Simulation summary

## Li2AuAlAs2 (space group I-42d), wavelength: 780, thickness: 2500, diameter: 30, bias: 5, gap: HSE06, bands: semilocal
HSE06, with r²SCAN's spin-orbit correction results
calculated band gap in the photodiode: 0.84 eV

## LiNbO3-type magnesium titanium trioxide (space group R3c), H interstitial (H_i)
r²SCAN with HSE06 band edges results
zero phonon line (hole capture at charge 0): 4.22 eV
relaxation energy (hole capture at charge 0): 0.84 eV
mean phonon energy (hole capture at charge 0): 83 meV
lower bound on the Huang Rhys factor (hole capture at charge 0): 10.2
classical barrier to nonradiative capture (hole capture at charge 0): 3.36 eV
emission peak if radiative (hole capture at charge 0): 3.37 eV

## Tl2TeI6 (space group P21/c), r2SCAN+rVV10 optimized structure
DD-RSH-CAM with spin-orbit coupling results
calculated least direct gap: 2.23 eV
observed: optical gap 1.47 eV (optical)

## Zn4TeSSe2 (space group Cm), -2.4% [010] uniaxial strain
HSE06@PBE results
calculated smallest direct gap: 1.620 eV

## Ti2V3S4Se6 (space group P3m1)
r²SCAN+rVV10 results
remark: without LO-TO splitting
highest zone-center phonon: 398 cm⁻¹

## PdSeO3 (palladium(II) selenite) (space group P21/m)
GW (G₀W₀@r²SCAN) results
calculated band gap: 2.87 eV
observed: PdSeO3 (P21/m): optical gap 2.71 eV (nanostructure, 2 layers, UV-vis absorption)

## Zr3O3N2 (space group Cm), N-site C (C_N), site at 0.09 0 0.18, multiplicity 2, Wyckoff letter a
r²SCAN with HSE06 band edges results
remark: further charges may be stable
emission width at 300 K (electron capture at charge 0): 0.52 eV

## HgGa4P4Se (space group R3m), Hg-site Li (Li_Hg), in the growth environment that most promotes this defect
r²SCAN with HSE06 band edges results
formation energy with Fermi level in mid gap: 0.12 eV